Simulation summary

Compound, Symmetry, System, Functional, Remark, Result, measured
InSc, #123, -, DFT-r2SCAN, -, mean atoms-in-molecules (AIM) charge on Sc 1.26 e; mean atoms-in-molecules (AIM) charge on In -1.26 e, -
chalcopyrite ZnSiSb2, -, Sb-on-Si antisite, r2SCAN+rVV10 with HSE06 band edges, further charges may be stable, emission linewidth at 300 K for hole capture by the 0 charge state 0.19 eV, -
15R-ZnS, R3m, "Li on Zn's site, site 3a at 0 0 0", r2SCAN with HSE06 band edges, further charges may be stable, number of singly occupied orbitals in the 0 charge state 1; number of singly occupied orbitals in the -1 charge state 0.00, -
Mg2Ag2TeO6, #12, valence-band holes, r2SCAN with spin–orbit coupling, -, maximum PF/τ at 300 K 7.8 ×10¹⁰ W/(m K² s); maximum PF/τ at 600 K 18 ×10¹⁰ W/(m K² s); maximum PF/τ at 900 K 27 ×10¹⁰ W/(m K² s), -
jacobsite (Fe2MnO4), -, -, PBE+D3, D3 may have made this false, net spin moment 0.71 μB per atom, "saturation moment per atom 0.657 μB (spinel, approximate)"
ZnAu5Ag6, #71, -, DFT-r2SCAN, -, shortest Au–Zn bond length 2.77 Å; shortest Ag–Au bond length 2.84 Å; minimum Ag–Ag interatomic distance 2.85 Å; minimum Au–Au interatomic distance 2.88 Å, -
YSbO3, R3m, on the lattice of InSbO3, DFT-HSE06, -, computed bandgap 4.60 eV, -
SnSr3Se4, #221, -, r2SCAN+rVV10, -, net spin moment 0.00 μB per atom, -
La2Pt3Sn, P63/mmc, -, DFT-r2SCAN, -, main component V_zz of the EFG tensor at La -4.03 ×10²¹ V/m²; η_Q(La) 0.00; magnitude of e²qQ/h at the La site 20.1 MHz; frequency of the uppermost La NQR line 4.30 MHz; main component V_zz of the EFG tensor at Sn 11.3 ×10²¹ V/m²; η_Q(Sn) 0.00, -
InZr2P3O12, #167, -, DFT-r2SCAN, -, energy separation between the two highest valence bands 0.00 eV, -
SnHgTeO6, #163, -, DFT-r2SCAN, -, magnitude of e²qQ/h at the O site 6.81 MHz; frequency of the uppermost O NQR line 1.86 MHz, -
SrBaGe, #216, -, DFT-r2SCAN, -, m_e* 1.10 m₀, -
Mn2Si, #71, -, DFT-r2SCAN, -, mean atoms-in-molecules (AIM) charge on Mn 0.30 e; mean atoms-in-molecules (AIM) charge on Si -0.60 e, -
AlAg2BS4, #82, electron transport, r2SCAN with spin–orbit coupling, -, thermopower at 900 K for a doping level of 1e+18 cm⁻³ -526 μV K⁻¹; thermopower at 900 K for a doping level of 1e+19 cm⁻³ -334 μV K⁻¹; thermopower at 900 K for a doping level of 1e+20 cm⁻³ -180 μV K⁻¹; thermopower at 900 K for a doping level of 1e+21 cm⁻³ -106 μV K⁻¹, -
Ti3Al, Pmmn, -, DFT-r2SCAN, -, bulk modulus B 108 GPa, Ti3Al (P63/mmc): bulk modulus 113 GPa
Al2Sc3, #136, -, DFT-r2SCAN, -, density of states at the Fermi level 0.70 per eV per atom, -
ZnPtGe4N4, #132, -, DFT-PBEsol, doubtful: two programs disagree under PBEsol, lowest optical phonon frequency at Γ (imaginary shown as negative) -92.38 1/cm, -
CoRb3O3, #176, -, r2SCAN+U, -, depth of the other spin channel's band edge below the valence band maximum 0.64 eV; fully spin-polarised energy range at the bottom of the conduction band 0.20 eV, -
FeNaKSi4O10, #2, -, r2SCAN+U, -, elastic modulus c11 168 GPa; elastic modulus c12 33.1 GPa; elastic modulus c13 33.4 GPa; elastic modulus c22 51.6 GPa; elastic modulus c23 41.4 GPa; elastic modulus c33 143 GPa, -
AlZnPt2, #139, -, DFT-r2SCAN, -, absorptive part of the interband relative permittivity at 0.5 eV 22; absorptive part of the interband relative permittivity at 0.75 eV 13; absorptive part of the interband relative permittivity at 1 eV 13; absorptive part of the interband relative permittivity at 1.25 eV 12; absorptive part of the interband relative permittivity at 1.5 eV 10; absorptive part of the interband relative permittivity at 2 eV 8.3, -
orthorhombic Ba3P4(100) grown on trigonal Te(10-10), -, -, r2SCAN+rVV10, -, shortest interatomic distance across the interface 2.47 Å, -
ScLa6Te8, #148, -, DFT-HSE06, -, computed bandgap 0.00 eV, -
Mg6In5, Cmmm, -, DFT-r2SCAN, -, bulk modulus B 42 GPa, -
Ag2SiO3, #19, -, DFT-r2SCAN, -, maximum Pockels coefficient r_max 0.32 pm/V; maximum electro-optic figure of merit n³r 2.82 pm/V; max. EO figure of merit n³r/ε_r (ε_r parallel to the field) 0.32 pm/V, -